DFT results

| crystal | space group | method | remark | result | experimental value |
|---|---|---|---|---|---|
| NbO5V | P4/nmm, #129 | SevenNet-0+D3(BJ) (machine-learned potential) | doubtful: it relaxed to a cell whose proportions differ from the given one's by over 8% | C11 125.4 GPa; C12 135.3 GPa; C13 50.87 GPa; C33 65.72 GPa; C44 27.15 GPa | - |
| HfPt3Zn2 | P4/mmm | PET-MAD-S 1.6 (machine-learned potential) | doubtful: it relaxed to a cell whose proportions differ from the given one's by over 8% | C11 134.4 GPa; C12 171.5 GPa; C13 157.8 GPa; C33 190.9 GPa; C44 77.65 GPa | - |
| CuGa2Pd | Fm-3m, #225 | PET-OMAD-S (machine-learned potential) | - | C11 104.3 GPa; C12 134.1 GPa; C44 27.99 GPa | - |
| rock-salt CrN | Fm-3m, #225 | revPBE | in the listed cell's axes, as a mean over any domains of the calculated Pmmn structure | C11 508 GPa; C12 102 GPa; C13 102 GPa; C33 508 GPa; C44 125 GPa; C66 125 GPa | CrN (Fm-3m): C11 540 GPa (film, X-ray diffraction strain analysis of a polycrystalline coating) |
| BaS | P63mc | DFT (PBEsol) | doubtful: the cell is unstable against strain in DFT | C11 34.96 GPa; C12 59.04 GPa; C13 6.70 GPa; C33 46.32 GPa; C44 9.49 GPa | - |
| bcc Cs | - | DFT-LDA | from a calculation that gave no moduli | C11 2.8 GPa; C12 2.3 GPa; C13 2.3 GPa; C33 2.8 GPa; C44 1.9 GPa; C66 1.9 GPa | C11 2.47 GPa (bcc, single crystal, 78 K), C12 2.06 GPa (cubic, single crystal, 78 K), C44 1.48 GPa (bcc, single crystal, 78 K) |
| O2PbV | R-3m, #166 | DFT (PBEsol) | doubtful: the cell is unstable against strain in DFT | C11 147.5 GPa; C12 163.9 GPa; C13 75.51 GPa; C33 214.3 GPa; C44 10.02 GPa | - |
| BLaPd3 | Pm-3m, #221 | PET-OMat-S (machine-learned potential) | doubtful: the cell is unstable against strain in DFT | C11 187.1 GPa; C12 92.02 GPa; C44 -7.51 GPa | - |
| Cd2InN | P63/mmc, #194 | PET-MAD-S 1.6 (machine-learned potential) | - | C11 109.4 GPa; C12 57.00 GPa; C13 45.87 GPa; C33 95.73 GPa; C44 -5.63 GPa | - |
| IrO3Ru | Pm-3m, #221 | MACE-MPA-0 (machine-learned potential) | - | C11 201.9 GPa; C12 176.4 GPa; C44 -20.93 GPa | - |
| GePtSn | F-43m, #216 | PET-OMAD-S (machine-learned potential) | - | C11 123.1 GPa; C12 89.99 GPa; C44 -4.67 GPa | - |
| inverse spinel Fe2NiO4 | Imma, #74 | PBE+U | in the model cell's axes, which needn't be the real crystal's | C11 278 GPa; C12 110 GPa; C13 131 GPa; C33 242 GPa; C44 77.8 GPa; C66 54.8 GPa | - |
| BiNbO4 | I41/a | SevenNet-0 (machine-learned potential) | doubtful: the cell is unstable against strain in DFT | C11 172.0 GPa; C12 105.8 GPa; C13 68.48 GPa; C33 148.8 GPa; C44 26.08 GPa | - |
| InBPSb | P-4m2 | PET-MAD-S 1.6 (machine-learned potential) | - | C11 114.0 GPa; C12 32.34 GPa; C13 67.03 GPa; C33 111.9 GPa; C44 -10.57 GPa | - |